Computed values

Within r2SCAN+rVV10, the I4/mcm copper dialuminide (110)/Fd-3m ScNi$_2$(111) interface is found to have a work of separation of 4.35 J/m², a shortest distance across of 2.33 Å and a contact potential of -0.263 eV.
hexagonal In$_2$PdPtTi$_2$ (P-6m2) was studied in r2SCAN, where its log moment slope with log volume equals 3.47 and its hydrostatic bulk modulus equals 136 GPa.
Within r2SCAN+rVV10, orthorhombic F$_6$NO$_2$Os (Cmmm) is found to have a mean electron effective mass of 10.00 electron masses.
Within r2SCAN+rVV10, K3GdAt6 (C2) is found to have a sizes of spin moments (with spin-orbit coupling, Gd) of 7.00 μB and a net spin moment (with spin-orbit coupling) of 6.99 μB per formula unit.
Within PBE0, the Zn-vacancy pair (Zn$_{Ga}$–V$_{Ga}$) in monoclinic IGZO (P2/m) (ordered alloy) (remark: Zn_Ga–v_Ga(+1) can rearrange into a lower defect; the host may rearrange around Zn_Ga–v_Ga(+1); the host may rearrange around Zn_Ga–v_Ga(0)) is found to have a transition level above valence band (+1/0) of 0.79 eV.
tetragonal Bi$_2$CuY (P4/nmm) was studied in r2SCAN+rVV10, where its interband ε2 (3 eV) equals 17 and its interband ε2 (5 eV) equals 7.4.
Within r2SCAN, monoclinic Al$_3$Ba$_2$Pd$_2$ (C2/m) is found to have a field gradient Vzz (Ba) of -22.1 ×10²¹ V/m², a field gradient's asymmetry (Ba) of 0.52, a quadrupole coupling size (Ba) of 126 MHz, a highest NQR line (Ba) of 66.0 MHz, a field gradient Vzz (Pd) of 8.68 ×10²¹ V/m² and a field gradient's asymmetry (Pd) of 0.54.
Within r2SCAN, spinel CuS$_4$Zr$_2$ is found to have a nearest neighbours (Cu–S) of 2.28 Å and a nearest neighbours (Zr–S) of 2.59 Å.
the hexagonal AuEuSb (10-10) surface (P6$_3$/mmc) (terminated by a half-occupied layer of Eu over AuSb) was studied in r2SCAN+rVV10, where its surface energy equals 1.11 J/m².
Within r2SCAN, tetragonal Cu$_4$P$_2$SbSr (P4/mmm) is found to have a states at Fermi level with spin-orbit coupling of 0.31 per eV per atom.
Within PBEsol, rhombohedral thallous oxide (R-3m) is found to have a volume of 22.4 Å³ per atom. When it is measured, the volume is 22.51 Å³/atom (diffraction).
Within HSE06, C4N5S3Cl3 (P21/m) is found to have a calculated least direct gap of 2.41 eV and a calculated band gap with spin-orbit coupling of 2.28 eV.
the trigonal BaO$_8$V$_2$Zn$_2$ (0001) surface (P-3) (terminated by a half-occupied layer of Ba over 3 O, from the bulk band edges) was studied in HSE06, where its surface electron affinity equals 0.76 eV.
The 119Sn nuclear gamma resonance (NGR) spectrum of orthorhombic dicopper tin trisulfide (Imm2) was studied in r2SCAN, where its isomer shift against CaSnO3 or SnO2 (Sn) equals 1.81 mm/s, its quadrupole splitting (Sn) equals 0.87 mm/s, its field gradient Vzz (Sn) equals -10.0 ×10²¹ V/m² and its field gradient's asymmetry (Sn) equals 0.55.
P-type carriers in hexagonal ErGeLi (P-62m) was studied in r2SCAN + spin-orbit coupling (remark: The undoped crystal's own electrons and holes change the coefficient by 10 μV/K or more up to 10²⁰ per cm³ at 300 K, up to 10²⁰ at 600 K and up to 10²¹ at 900 K, and the second set's often at heavier doping and lower temperature too. Those values, of which some even have their sign reversed, hang on the overlap, and on giving electrons and holes the same relaxation time. r2SCAN can close a real gap. In the DFT code and without spin-orbit coupling, HSE06 gives these bands no gap), where its highest power factor over relaxation time (300 K) equals 8.6 ×10¹⁰ W/(m K² s), its highest power factor over relaxation time (600 K) equals 16 ×10¹⁰ W/(m K² s) and its highest power factor over relaxation time (900 K) equals 30 ×10¹⁰ W/(m K² s).
orthorhombic palladium disulfide was studied in HSE06, where its calculated band gap equals 0.86 eV. When it is measured, the band gap is 0.7 eV.